First-principles data

With r2SCAN+rVV10, we obtain for ScIn2Br5 (space group C2/c) an energy above the convex hull of 15 meV/atom, an E_coh of 3.45 eV/atom and a theoretical density of 4.59 g cm⁻³.
Calculations on Pd3Cu4Au (space group P4/mmm) with r2SCAN yield an elastic stiffness C11 of 181 GPa, an elastic stiffness C12 of 168 GPa, an elastic stiffness C13 of 159 GPa, an elastic stiffness C33 of 200 GPa, an elastic stiffness C44 of 97.8 GPa and an elastic stiffness C66 of 104 GPa.
Calculations on NbCo3In2 (space group P4/mmm) with r2SCAN yield a compression modulus of 131 GPa.
With r2SCAN+rVV10, we obtain for the (111) face of Sr2YNbO6 (strontium yttrium niobate) (space group P2_1/c) a specific surface energy of 1.36 J/m².
With HSE06, we obtain for a Be vacancy in α-beryllia an E_ZPL (electron capture, initial charge -1) of 7.21 eV, a lattice relaxation energy for electron capture by the -1 charge state of 1.23 eV, a ⟨ħω⟩ (e⁻ capture, initial q = -1) of 111 meV, a lower bound on the Huang–Rhys factor S for electron capture in charge state -1 of 11.1, a classical barrier for nonradiative electron capture in the -1 charge state of 7.23 eV and an emission maximum assuming radiative electron capture by a center of charge -1 of 5.97 eV.
Calculations on CuPO3F (copper monofluorophosphate) (space group P-1) with HSE06 yield a theoretical smallest direct gap of 3.95 eV.
Calculations on Ba2BiSb3 (space group C2/m) with rev-vdW-DF2 yield a DOS within ~0.4 eV of E_F of 0.462 states/eV per atom.
With PET-MAD-S 1.6 (machine-learned potential), we obtain for LiMgIr4Sn4 (space group Pmm2) (-0.75% biaxial strain in the (001) plane) a V/N of 18.4 Å3/atom.
With r2SCAN, we obtain for Ti6O (space group P-31m) a bulk resistivity at room temperature of 67.0 μΩ cm.
Calculations on the ScNiSn(101) surface (space group Pnma) (no spin) with r2SCAN yield a work function Φ of 3.71 eV.
Calculations on Ca3N2 (calcium nitride) (space group R-3c) with the RPA on formation and cohesion (on r2SCAN's orbitals) yield a compound formation energy from RPA total energies of -0.82 eV/atom and a cohesive energy E_coh from ACFDT-RPA of 3.66 eV/atom. Experimentally, Ca3N2 (hexagonal) has a formation enthalpy of -432 kJ/mol, or -0.895 eV/atom.
Calculations on NiGaAtO6 (space group P-31c) with r2SCAN+U yield a size of the spin moment per nickel atom with spin-orbit interaction included of 1.73 Bohr magnetons.
With r2SCAN, we obtain for Hf2Te (space group C2/m) a formation enthalpy of -0.56 eV/atom.
With r2SCAN, we obtain for In4Sn3O12 (space group P1) a strongest IR peak position of 418 1/cm, an integrated intensity of the strongest infrared absorption band of 1301 km/mol, a total infrared intensity of 13252 km/mol and an ω_LO,max of 715 1/cm.
Calculations on Cr2TiO8 (space group C2/c) with r2SCAN+rVV10 (remark: without LO-TO splitting) yield a highest-frequency Γ mode without LO–TO splitting of 1074 1/cm.
Calculations on Al3Sc2In2N7 (space group I4/mmm) with PET-OMAD-S (machine-learned potential) yield a V/N of 10.5 Å3/atom.
With r2SCAN, we obtain for TiGe2O6 (space group C2/c) an O 2p electron count per atom (filled states) of 5.0 and an occupied O 2p band center relative to the valence band maximum of -2.13 eV.
Calculations on CuZn(110)/B-terminated MoB2(0001) (rhombohedral MoB2 structure) with r2SCAN+rVV10 yield an interfacial cleavage energy of 2.91 J/m², a work of adhesion (lesser of the work of separation and twice the metal surface energy) of 2.91 J/m², a contact angle of 37 deg and an interfacial distance of 1.98 Å.
Calculations on Ca2MgCu4Si3 (space group P-4m2) with r2SCAN (remark: metallic, and in good metals electrons carry most of the heat) yield a Pugh ratio (K/G) of 2.01, a longitudinal speed of sound of 5.75 km/s, a shear wave velocity of 3.14 km/s, a mean sound velocity v_m of 3.50 km/s, a Debye temperature (Θ_D) of 407 K and a minimum lattice thermal conductivity of 1.0 W/mK.
With mBJ, we obtain for AlNbO4 (aluminium niobate) (space group P2/c) a m_e* of 1.71 m_0.
With r2SCAN, we obtain for Ni9SnSi2 (space group P4/mmm) a Drude plasma energy ħΩ_p of 1.92 eV, a root-mean-square Fermi velocity of 1.93 ×10⁵ m/s, a bulk resistivity × electron mean free path of 30.8 ×10⁻¹⁶ Ω m², an ω_p,min of 1.60 eV, a ħω_p (max) of 2.07 eV and a resistivity × MFP along the best axis of 26.9 ×10⁻¹⁶ Ω m².
With HSE06, we obtain for GaAlO3 (space group R-3) a theoretical min. direct gap of 6.144 eV. Experiment gives GaAlO3 (alloy, R-3c) a band gap of 6.45 eV (film, XPS energy-loss onset).
With r2SCAN+rVV10, we obtain for Li2SrZrCl8 (space group P-1) a m_h* (7° from b) of 1.6 m_0, a hole effective mass m_h* at 8° from the (100) normal of 6.9 m_0 and a hole effective mass m_h* at 2° from the (001) normal of 33 m_0.
Calculations on antisite Si on the N sublattice in cubic silicon nitride with r2SCAN with HSE06 band edges yield an E(-1/0) - E_VBM of 3.66 eV and an E_CBM - E(-1/0) of 1.09 eV.
Calculations on BaAg2SiS3Se (space group P1) with PBEsol (remark: doubtful) yield an ε(0) of 13.0.
Calculations on Cr2ZrTaO8 (space group Cmmm) with r2SCAN+U yield a mean Bader charge on chromium atoms of 2.01 e, a mean Bader charge on zirconium atoms of 2.70 e, a mean Bader charge on tantalum atoms of 3.03 e and a mean Bader charge on oxygen atoms of -1.22 e.
With AM05, we obtain for PtCo4Ni3 (space group Pmm2) a DOS within ~0.2 eV of E_F of 1.146 states/eV per atom, a spin polarisation in the vicinity of the Fermi level of -70.94 % and a highest spin magnetic moment among all atomic sites of 1.719 Bohr magnetons.
Calculations on Cu2CdVS2Se2 (space group Fmm2) with HISS (remark: doubtful) yield a theoretical electronic band gap of 1.12 eV.
Calculations on Zr2Ni2Sn (space group Cmmm) with PBEsol yield a lowest optical phonon frequency at Γ (imaginary shown as negative) of 92.17 1/cm.
Calculations on Cu3SiO4 (space group C2) with HSE06 yield a formation enthalpy of -1.32 eV/atom.
With r2SCAN, we obtain for Ba5ZnGa2 (space group I4/mcm) a NN Ga–Ga separation of 2.47 Å, a minimum barium–gallium bond distance d_min of 3.57 Å and a minimum barium–zinc bond distance d_min of 3.70 Å.
Calculations on Mg(HSeO3)2 (magnesium hydrogen selenite) (space group P2_1/c) with r2SCAN yield a √⟨u_a²⟩ of Se at 298 K of 0.099 Å, a u_rms(Se) along b at 298 K of 0.108 Å, an rms displacement of Se along c at 298 K of 0.100 Å, a √⟨u_a²⟩ of O at 298 K of 0.119 Å, a u_rms(O) along b at 298 K of 0.129 Å and an rms displacement of O along c at 298 K of 0.124 Å.